Benchmark for rock-salt LiI

C11. Calculations give 33.27 GPa with GGA-PBE, 42.75 GPa with GGA-PBEsol, 50.3 GPa with HSE06+D3, 38.2 GPa with r2SCAN+D4, 40.8 GPa with r2SCAN+rVV10, 30.68 GPa with MACE-MPA-0 (machine-learned potential), 40.7 GPa with optB86b-vdW, 53.7 GPa with revPBE+D3, 33.4 GPa with HSE, 49.31 GPa with DFT-LDA, 35.36 GPa with r²SCAN, 35.8 GPa with r2SCAN0, 47.81 GPa with PBE+D3(BJ) and 34.4 GPa with PBE0. Experiment gives 28.5 GPa (single crystal, 298 K).

Grüneisen parameter at 300 K. Calculations give 1.553 with PET-OMAD-S (machine-learned potential), 2.023 with GGA-PBEsol and 2.006 with DFT-LDA. Measurements give 2.22 (298.15 K, thermodynamic) and 2.19 (NaCl structure, from thermal data).

Heat capacity at 300 K. Calculations give 50.24 J/(K mol LiI) with PET-OMAD-S (machine-learned potential), 51.78 J/(K mol LiI) with GGA-PBEsol and 51.18 J/(K mol LiI) with DFT-LDA. In the lab it is 51 J/(mol K) (heat capacity, 298.15 K, evaluated compilation), 50.28 J/(mol K) (heat capacity, 298.15 K) and 51.04 J/(mol K) (heat capacity, 298 K).